Computed values

[DFT-LDA] LaTiGe₂ in Cmcm, orthorhombic, (001) surface plane, 10.4 Å thick: E_vac − EF = 3.61 eV
[DFT-LDA] TaCo₂Al in P4/mmm, tetragonal, in the TaRu₂Al lattice: density of states N(E) averaged over approximately EF ± 0.2 eV = 1.107 states/eV per atom, average Fermi velocity = 2.238 10⁵ m/s, degree of spin polarisation around EF = 0.07 %, largest atomic spin magnetic moment = 0.385 Bohr magnetons; vs measured: unstrained TaCo2Al (Fm-3m): ordered moment = 0.75 μB (for Co)
[PBE+D3(BJ)] GaBNAs in P6̄m2, hexagonal, +0.5% equibiaxial strain in (0001) (remark: doubtful): lattice strain perpendicular to the (0001) planes = 0.002 %
[r2SCAN+U] Rb₃NiCl₅ in C2/m, monoclinic: highest magnetic moment on any atom = 1.65 Bohr magnetons, μ_0M_s = 0.00 T, ferromagnetic stabilization energy relative to the lowest competing magnetic order = -12 meV per magnetic atom
[r²SCAN] sodium trichloride (NaCl₃) in P2₁2₁2₁, orthorhombic: crystal density = 1.97 g/cm^3, signed distance to the hull of all other phases (positive above) = 59 meV per atom, E_coh = 2.29 eV per atom
[r2SCAN+rVV10] Co2TaTe2 in Pnma: volume per atom = 19.6 Å^3/atom
[r2SCAN+rVV10] lead(II) iodide (PbI₂) in Pnma, orthorhombic: dn_avg/dP = 90.46 10⁻³ per GPa, stress-optical constant C_max = 110.5 per TPa, maximum acousto-optic figure of merit M2 for longitudinal waves = 436.52 10⁻¹⁵ s³/kg, Brillouin figure (n⁷p²/ρv)_max = 2911.2 10⁻⁹ m² s/kg
[LDA (VWN)] hcp rhenium, pressure: 4 GPa: calculated Eg = 0.00 eV; vs measured: Re (P63/mmc) at ambient pressure: band gap = 0 eV (a metal, no gap)
[WC] Be₃La₂As₄ in P6̄m2, hexagonal: density of states N(E) averaged over approximately EF ± 0.4 eV = 0.215 states/eV per atom
[r²SCAN] AgTi₂S₄ in C2/m, monoclinic: E_form = -1.27 eV per atom
[r²SCAN] Heusler DyAg₂In: exothermicity of the O₂ uptake reaction = 11.09 eV per molecule, relative mass taken up as O₂ in the first step = 3.2 %
[r²SCAN] Nb4NiSi in P4/mcc: crystal density = 7.96 g/cm^3, E_coh = 6.24 eV per atom, DOS at the Fermi level = 0.86 per eV per atom